Simulation summary

[r2SCAN+rVV10] Tb2Na3SbTe6 (C2/m): CBM effective mass = 1.00 m_0
[r²SCAN] Sc4Co2CuZn (R-3m): real permittivity ε′ at 633 nm = -0.80, imaginary part of the relative permittivity at 633 nm = 18
[r2SCAN with HSE06's shift] glassy Ge0.48Se0.29Te0.18Sb0.05 (remark: a learned potential made the glass; this method failed a lab check: Tauc gap, between like materials): theoretical Tauc gap energy ET = 0.532 eV
[WC] HgAuZr4C2 (P-6m2): density of states N(E) averaged over approximately EF ± 0.2 eV = 0.641 states/eV per atom
[r²SCAN] anti-ThCr2Si2-type BiGd2O2, (001) surface plane, outermost layer a half-occupied layer of Bi, subsurface Gd: surface relaxation Δz of the outer Bi atoms (relative to the slab center, outward positive) = -0.07 Å
[r²SCAN] Pt2Nb5Ta4 (C2/m): electronic DOS at the Fermi energy = 0.68 per eV per atom
[r²SCAN] BiAgF4 (I41/amd): harmonic average of the effective mass of holes over crystal directions = 6.655 m_0
[r2SCAN+rVV10] C3H10Cd2N2Se2 (Cmc21): 2p-projected electron count per C site in the occupied bands = 2.9, occupied C 2p band centre relative to the VBM = -5.74 eV, 4p-projected electron count per Se site in the occupied bands = 5.2, occupied Se 4p band centre relative to the VBM = -1.18 eV
[PET-OMat-S (machine-learned potential)] Ta3Co2Cu (P-3m1): stiffness matrix element C44 = 14.01 GPa, ν (Hill average) = 0.412, speed of sound (longitudinal, polycrystalline) = 4.128 km/s, transverse wave speed cT in a polycrystalline solid = 1.599 km/s, Debye temperature from elastic wave velocities = 221.1 K
[r2SCAN+rVV10 and r2SCAN] TaK3S4 (Pnma): wavenumber of the most intense infrared band = 418 cm⁻¹, intensity of the strongest IR band = 404 km/mol, total IR intensity = 1597 km/mol, highest LO frequency of the IR-active modes = 455 cm⁻¹
[r2SCAN+U] Mn3CuO8 (R-3m): magnitude of the Mn quadrupole coupling constant = 25.6 MHz, highest-frequency Mn NQR line = 6.98 MHz
[r2SCAN+rVV10] Ba2BiAlTe5 (Cmc21): elastic tensor component C44 = 11.2 GPa, elastic tensor component C55 = 31.6 GPa, elastic tensor component C66 = 19.5 GPa
[r²SCAN] RuLaB4 (Pbam), (110) surface plane: surface energy γ = 2.22 J/m2
[r2SCAN+rVV10] BaS (Pm-3m): V/N = 27.7 Å³ per atom [measured: BaS (Fm-3m): volume 32.58 Å³/atom (diffraction)]
[r²SCAN] NbS (Pnma): electronic DOS at the Fermi energy = 0.67 per eV per atom
[r2SCAN+rVV10] ordered InTe0.5Se0.5 (I41/amd): wavelength of the dip in R(λ) = 660 nm, reflectivity at the bottom of the spectral dip = 13 %
[r2SCAN+rVV10 with HSE06 band edges] trigonal BaSb2O6(11-20)/monoclinic Ga2O3(100) interface: band offset VBM(BaSb2O6) − VBM(Ga2O3) = -0.399 eV, band offset CBM(BaSb2O6) − CBM(Ga2O3) = 0.299 eV
[r²SCAN] Rh2Mo (Cmcm): elastic tensor component C44 = 139 GPa, elastic tensor component C55 = 134 GPa, elastic tensor component C66 = 135 GPa
[HSE06] CdV2P4O14 (P-1): theoretical band-gap energy = 3.06 eV
[r²SCAN] CuZr4O2 (Cmcm), (001) surface plane, outermost layer a half-occupied layer of Zr, subsurface O: isotropic part of the surface stress tensor (positive for tension) = 1.4 N/m
[r2SCAN+rVV10] Na2TeBr6 (R-3), for T = 300 K: lattice thermal conductivity κL in the a direction = 0.87 W/m·K, lattice thermal conductivity κl in the b direction = 0.87 W/m·K, c-axis phonon thermal conductivity kph = 0.34 W/m·K
[MACE-MPA-0 (machine-learned potential)] ZnAg (I41/amd): V/N = 16.2 Å³ per atom [measured: ZnAg (Pm-3m): volume 15.72 Å³/atom (diffraction)]
[r2SCAN+U] CrCoO4 (Cmcm) (remark: without scattering by spins): κph,a (300 K, r2SCAN+U BTE) = 10.69 W/m·K, κ_lat,b (300 K, BTE, r²SCAN+U) = 7.52 W/m·K, phonon thermal conductivity in the c direction at room temperature from the BTE with r2SCAN+U force constants = 7.40 W/m·K, lattice thermal conductivity along the most conductive direction at room temperature (BTE, r2SCAN+U) = 10.69 W/m·K, κl,avg (300 K, isotopically pure, BTE, r²SCAN+U) = 8.56 W/m·K
[r²SCAN] AgCu4Y (F-43m): K0 = 118 GPa
[r2SCAN+rVV10] BaZn3Sb3 (R-3): unscreened plasma frequency = 2.39 eV, rms band velocity at the Fermi level = 4.40 ×10⁵ m/s, product of electrical resistivity ρ and carrier mean free path λ = 42.9 ×10⁻¹⁶ Ω m², min. plasma freq. = 1.41 eV, ħω_p (max) = 2.75 eV, figure of merit ρλ along the optimal transport axis = 32.0 ×10⁻¹⁶ Ω m²
[r2SCAN+rVV10] hexagonal MoS2(0001)/orthorhombic FeSe2(001) stack: work of separation (WoS) = 0.335 J/m2, shortest interatomic distance across the interface = 3.17 Å, interface dipole Δ = 0.149 eV
[GFN1-xTB (tight binding)] Al3GaP2As2 (Amm2): V/N = 21.8 Å³ per atom
[r²SCAN] AlCrVC (P63mc): unscreened plasma frequency = 2.07 eV, rms band velocity at the Fermi level = 1.91 ×10⁵ m/s, product of electrical resistivity ρ and carrier mean free path λ = 24.0 ×10⁻¹⁶ Ω m², min. plasma freq. = 1.58 eV, ħω_p (max) = 2.27 eV, figure of merit ρλ along the optimal transport axis = 21.0 ×10⁻¹⁶ Ω m²
[r2SCAN+rVV10 with HSE06 band edges] CdCl2 on GaSe (remark: this method failed a lab check: barrier for holes): band offset VBM(GaSe) − VBM(CdCl2) = 2.59 eV
[r2SCAN+rVV10] La5CaS6 (C2/m): elastic tensor component C44 = 66.9 GPa, elastic tensor component C55 = 67.3 GPa, elastic tensor component C66 = 46.7 GPa, elastic tensor component C15 = -29.5 GPa, elastic tensor component C25 = 29.0 GPa, elastic tensor component C35 = -0.1 GPa
[r²SCAN] orthorhombic Mo2C: unscreened free-electron (Drude) plasma energy = 4.64 eV, minimum unscreened ħω_p over polarizations = 4.10 eV, αs (opaque sample) = 37 %, luminous transmittance T_lum for a 10 nm thin film = 16 %, width of the energy range where the principal components of Re ε differ in sign = 0.00 eV, mean imaginary part of the interband dielectric function from 800 to 2500 nm = 53
[r2SCAN+rVV10] monoclinic HfS3(001)/orthorhombic Rh2O3(001) stack: work of separation (WoS) = 0.597 J/m2, shortest interatomic distance across the interface = 2.45 Å, interface dipole Δ = -1.05 eV